Calculated properties

K2MnCl6 (space group Fm-3m)
functional: r²SCAN+U+rVV10 fit to orders
magnon bandwidth from energy mapping: 3 meV
Curie-Weiss temperature from energy mapping: -28 K
magnon velocity vm by energy-mapping analysis: 2.3 km s⁻¹
lab value: Curie-Weiss temperature = -30 K (K2PtCl6 type, powder, fit 63 to 295 K, magnetic susceptibility)

LiCr2O4 (space group No. 26)
functional: r²SCAN+U fit to orders
magnon bandwidth from energy mapping: 330 meV
Curie-Weiss temperature from energy mapping: 683 K

ilmenite-type sodium manganese trichloride
functional: r²SCAN+U+rVV10 fit to orders
magnon bandwidth from energy mapping: 3 meV
Curie-Weiss temperature from energy mapping: 13 K
magnon velocity vm by energy-mapping analysis: 0.2 km s⁻¹
lab value: Curie-Weiss temperature = 0 K (ilmenite type, single crystal, Curie-Weiss fit above 60 K, magnetic susceptibility)

Rb2CrBr2Cl2 (space group No. 64)
functional: r²SCAN+rVV10 fit to orders
magnon bandwidth from energy mapping: 122 meV
Curie-Weiss temperature from energy mapping: 474 K

CsCrBrCl2 (space group P4/mbm)
functional: r²SCAN+U+rVV10 fit to orders
magnon bandwidth from energy mapping: 82 meV
Curie-Weiss temperature from energy mapping: 319 K
spin-wave stiffness D from energy mapping: 175 meV Å²

K2Fe4O7 (space group No. 162)
functional: r²SCAN+U fit to orders
magnon bandwidth from energy mapping: 128 meV
Curie-Weiss temperature from energy mapping: -1116 K
magnon velocity vm by energy-mapping analysis: 28.6 km s⁻¹
mean-field Néel temperature T_N from energy mapping: 1062 K

CoF3 (space group C2/c)
functional: r²SCAN+U fit to orders
magnon bandwidth from energy mapping: 68 meV
Curie-Weiss temperature from energy mapping: -563 K
magnon velocity vm by energy-mapping analysis: 22.7 km s⁻¹
mean-field Néel temperature T_N from energy mapping: 525 K

KNiCrF6 (space group No. 216)
functional: r²SCAN+U+rVV10 fit to orders
magnon bandwidth from energy mapping: 63 meV
Curie-Weiss temperature from energy mapping: 138 K
spin-wave stiffness D from energy mapping: 69 meV Å²

manganese titanate (space group No. 161)
functional: r²SCAN+U fit to orders
magnon bandwidth from energy mapping: 5 meV
Curie-Weiss temperature from energy mapping: -118 K
magnon velocity vm by energy-mapping analysis: 1.3 km s⁻¹
mean-field Néel temperature T_N from energy mapping: 44 K
lab value: Curie-Weiss temperature = -175 K (II, high-pressure modification, magnetic susceptibility); MnTiO3 (R-3): highest magnon energy = 10.7 meV (at 2 K, by inelastic neutron scattering)

vanadium(III) oxyfluoride (space group No. 29)
functional: r²SCAN+U fit to orders
magnon bandwidth from energy mapping: 138 meV
Curie-Weiss temperature from energy mapping: 345 K
spin-wave stiffness D from energy mapping: 93 meV Å²
lab value: VOF (rutile, P42/mnm): Curie-Weiss temperature = -10 K